Computed values

CaLa2GeO in No. 123 was studied in r2SCAN+rVV10, where its V/N equals 23.2 Å³ per atom.
HgCdTeS in No. 160 was studied in r2SCAN+rVV10, where its V/N equals 29.7 Å³ per atom.
Within r²SCAN, FeCo4 in No. 139 is found to have a V/N of 11.2 Å³ per atom.
Within r²SCAN, YHfIn in No. 129 is found to have a V/N of 26.3 Å³ per atom.
Within r²SCAN, IrGa2O6 in Pnnm (+2% uniaxial strain along [100]) is found to have a V/N of 10.9 Å³ per atom.
Within MACE-MPA-0 (machine-learned potential), TaWMo4CuIr in Pmm2 (+3% biaxial strain in the (010) plane) is found to have a V/N of 16.1 Å³ per atom.
As measured, unstrained CoSi2 (Fm-3m) has a volume of 12.87 Å³/atom (diffraction). Within r2SCAN-L, fluorite-type CoSi2 in No. 225 (-2% uniaxial strain along [111]) is found to have a V/N of 12.5 Å³ per atom.
Experiment gives FeSi2 (P4/mmm) a volume of 12.88 Å³/atom (diffraction). Within GGA-PBEsol, γ-FeSi2 is found to have a V/N of 12.7 Å³ per atom.
Within GGA-PBEsol, KNaZn2As2 in No. 164 is found to have a V/N of 23.5 Å³ per atom.
C3Si in No. 51 was studied in SevenNet-l3i5 (machine-learned potential) (remark: doubtful: it relaxed to a cell whose proportions differ from the given one's by over 8%), where its V/N equals 8.0 Å³ per atom.
Sr3Mo2N6 in No. 44 was studied in r²SCAN, where its V/N equals 16.0 Å³ per atom.
Experimentally, NiSi2 (Fm-3m) has a volume of 13.17 Å³/atom (diffraction). Within GFN1-xTB (tight binding), CaF2-type NiSi2 is found to have a V/N of 15.0 Å³ per atom.